{"formula": "rhombohedral C1 N3 Sc8", "sg": "No. 166", "xc": "r2SCAN meta-GGA", "ρ (I ∥ a) at room temperature [μΩ-cm]": 20, "electrical resistivity along the c axis at room temperature [μΩ-cm]": 87}
{"formula": "TbZnSn", "sg": "P63/mmc", "xc": "r2SCAN meta-GGA", "ρ (I ∥ a) at room temperature [μΩ-cm]": 24, "electrical resistivity along the c axis at room temperature [μΩ-cm]": 60}
{"formula": "ω-FeCu2Al7", "xc": "DFT (PBEsol)", "ρ (I ∥ a) at room temperature [μΩ-cm]": 32, "electrical resistivity along the c axis at room temperature [μΩ-cm]": 45}
{"formula": "Co4Pt3", "sg": "I4/mmm", "xc": "DFT (PBEsol)", "ρ (I ∥ a) at room temperature [μΩ-cm]": 4.6, "electrical resistivity along the c axis at room temperature [μΩ-cm]": 6.2}
{"formula": "hexagonal barium zinc silicide BaZnSi", "sg": "No. 194", "xc": "r2SCAN meta-GGA", "ρ (I ∥ a) at room temperature [μΩ-cm]": 47, "electrical resistivity along the c axis at room temperature [μΩ-cm]": 140}
{"formula": "rhombohedral scandium zirconium nitride ScZrN2", "sg": "No. 166", "xc": "r2SCAN meta-GGA", "ρ (I ∥ a) at room temperature [μΩ-cm]": 13, "electrical resistivity along the c axis at room temperature [μΩ-cm]": 14}
{"formula": "orthorhombic zirconium zinc carbide Zr3ZnC", "sg": "No. 63", "xc": "r2SCAN meta-GGA", "ρ (I ∥ a) at room temperature [μΩ-cm]": 35, "resistivity ρb at room temperature [μΩ-cm]": 98, "electrical resistivity along the c axis at room temperature [μΩ-cm]": 93}
{"formula": "tetragonal yttrium ruthenium aluminum boride YRu2Al2B", "sg": "No. 123", "xc": "r2SCAN meta-GGA", "ρ (I ∥ a) at room temperature [μΩ-cm]": 29, "electrical resistivity along the c axis at room temperature [μΩ-cm]": 23}
{"formula": "orthorhombic intermetallic Ti2Pd3", "sg": "No. 63", "xc": "r2SCAN meta-GGA", "ρ (I ∥ a) at room temperature [μΩ-cm]": 63, "resistivity ρb at room temperature [μΩ-cm]": 45, "electrical resistivity along the c axis at room temperature [μΩ-cm]": 44}
{"formula": "tetragonal praseodymium indium germanide Pr2InGe2", "sg": "No. 127", "xc": "r2SCAN meta-GGA", "ρ (I ∥ a) at room temperature [μΩ-cm]": 71, "electrical resistivity along the c axis at room temperature [μΩ-cm]": 34}
{"formula": "tetragonal iron cobalt germanide Fe6CoGe", "sg": "No. 123", "xc": "DFT (PBEsol)", "ρ (I ∥ a) at room temperature [μΩ-cm]": 12, "electrical resistivity along the c axis at room temperature [μΩ-cm]": 10}
{"formula": "CoSn-type FeSn", "xc": "DFT (PBEsol)", "ρ (I ∥ a) at room temperature [μΩ-cm]": 59, "electrical resistivity along the c axis at room temperature [μΩ-cm]": 15, "experimental value": "resistivity = 175 μΩ cm (single crystal, in the basal plane, 295 K, high end of the abstract's range over current directions), resistivity = 75 μΩ cm (single crystal, along c, 295 K, low end of the abstract's range over current directions)"}
{"formula": "Nb2SnC MAX phase", "sg": "No. 194", "xc": "PBEsol + spin-orbit coupling", "ρ (I ∥ a) at room temperature [μΩ-cm]": 12, "electrical resistivity along the c axis at room temperature [μΩ-cm]": 28, "experimental value": "resistivity = 58 μΩ cm (300 K)"}
{"formula": "orthorhombic intermetallic MnRhBi3", "sg": "No. 65", "xc": "DFT (PBEsol)", "ρ (I ∥ a) at room temperature [μΩ-cm]": 72, "resistivity ρb at room temperature [μΩ-cm]": 100, "electrical resistivity along the c axis at room temperature [μΩ-cm]": 130}
{"formula": "Mg4RhPtSi2", "sg": "P-6m2", "xc": "PBEsol + spin-orbit coupling", "ρ (I ∥ a) at room temperature [μΩ-cm]": 5.4, "electrical resistivity along the c axis at room temperature [μΩ-cm]": 200}
{"formula": "tetragonal intermetallic CoGa3", "sg": "No. 136", "xc": "r2SCAN meta-GGA", "ρ (I ∥ a) at room temperature [μΩ-cm]": 71, "electrical resistivity along the c axis at room temperature [μΩ-cm]": 70}